First-principles data

Compound & Space group & Functional & Remark & Result & experiment \\
\hline
GeNa$_{2}$S$_{3}$ & Cmc2$_{1}$, #36 & r²SCAN & - & bulk modulus 30 GPa & - \\
SrMgC4 & C2/m & BEEF-vdW & - & electron band mass 0.50 m0 & - \\
Al$_{2}$Ru & P4/mmm, #123 & PBEsol+DMFT & - & calculated energy band gap 0.00 eV & Al2Ru (Fddd): band gap = 0.3 eV (polycrystal, 95% dense, Arrhenius fit of resistivity above 500 K) \\
Ag3Y on amorphous SiO2 & - & r2SCAN with HSE06 band edges & a learned potential made the glass; doubtful & p-type Schottky barrier height 5.648 eV & - \\
CeIn$_{3}$Lu$_{2}$ & P4/mmm, #123 & PET-OMat-S (machine-learned potential) & - & bulk modulus 51 GPa & - \\
CoSiTi$_{2}$VZn & Pc, #7 & r²SCAN & the magnetic order is undecided & largest atom-resolved magnetic moment 0.70 μ_B; saturation magnetization 0.16 T; absolute DOS spin polarization at E$_{F}$ 3 % & - \\
tetragonal In$_{2}$S$_{3}$ & - & r²SCAN & - & depth of the in-gap state of the self-trapped hole 1.02 eV; stabilisation energy of the self-trapped hole relative to the delocalised hole 0.329 eV & - \\
CuInO$_{4}$Sc$_{2}$ & P$\bar{6}$m2, #187 & PBEsol & - & lowest q = 0 optical phonon frequency ν$_{opt}$ (minus sign if imaginary) 44.09 cm⁻¹ & - \\